Calculated properties

- tetragonal Ba3SiTe5 [I4/mcm]: DFT (r2SCAN) enthalpy of formation -1.4 eV/atom
- PbPdBr6 [C2/c]: r2SCAN+rVV10 enthalpy of formation -0.6 eV/atom
- ilmenite CdTiO3 [R-3]: r2SCAN+rVV10 enthalpy of formation -2.6 eV/atom; vs observed: formation enthalpy = -1231 kJ/mol (298 K, Barin's thermochemical tables)
- triclinic Be3Sn2P4Se [P1]: DFT (r2SCAN) enthalpy of formation -0.4 eV/atom
- tetragonal YGaGe2 [P4/mmm]: RPA@r2SCAN enthalpy of formation -0.4 eV/atom
- K2PtS2 [Cmc21]: r2SCAN+D3(BJ)-ATM+SOC enthalpy of formation -1.2 eV/atom
- orthorhombic KCuHfF7 [Cmcm]: DFT (r2SCAN) enthalpy of formation -3.2 eV/atom
- monoclinic K2Co2PdO6 [C2/m]: r2SCAN+U enthalpy of formation -1.3 eV/atom
- rhombohedral Cd2Mg5S4Se3 [R3m]: optPBE-vdW (remark: doubtful: it includes the strain energy of another functional's geometry) enthalpy of formation -1.3 eV/atom
- trigonal HfPtVS6 [P312]: DFT (LDA) (remark: doubtful: it includes the strain energy of another functional's geometry) enthalpy of formation -1.0 eV/atom
- trigonal RhPCl2 [P3m1]: r2SCAN+rVV10 enthalpy of formation -1.0 eV/atom
- orthorhombic Sc3AlO [Cmmm]: DFT (r2SCAN) enthalpy of formation -1.5 eV/atom
- triclinic C30H30Cl10N6Pu [P-1]: r2SCAN+rVV10 enthalpy of formation -0.3 eV/atom
- rhombohedral CoPt2Cu [R3m]: DFT (r2SCAN) enthalpy of formation 0.0 eV/atom
- tetragonal Ti4MoIr3 [I4/mmm]: PET-OMat-S (machine-learned potential) enthalpy of formation -0.8 eV/atom
- orthorhombic CsAuCaTe2 [Cmme]: DFT (r2SCAN) enthalpy of formation -1.2 eV/atom
- BeSnP2 [I-42d]: hybrid DFT (HSE06) enthalpy of formation -0.3 eV/atom
- YPd3Al2 [P6/mmm]: r2SCAN+SOC enthalpy of formation -0.9 eV/atom
- rhombohedral In3Al2P3As2 [R3m]: DFT (r2SCAN) enthalpy of formation -0.5 eV/atom
- Ba6Mg7F26 [Immm]: DFT (r2SCAN) enthalpy of formation -4.0 eV/atom
- orthorhombic K3WS4 [Pnma]: r2SCAN+rVV10 enthalpy of formation -1.2 eV/atom
- orthorhombic MnPd3Au2 [Cmmm]: DFT (r2SCAN) enthalpy of formation -0.3 eV/atom
- rhombohedral ordered Zn0.25Hg0.75Te [R3m]: rSCAN (remark: doubtful: it includes the strain energy of another functional's geometry) enthalpy of formation -0.3 eV/atom
- orthorhombic In2AlN2As [Imm2]: DFT (r2SCAN) enthalpy of formation -0.4 eV/atom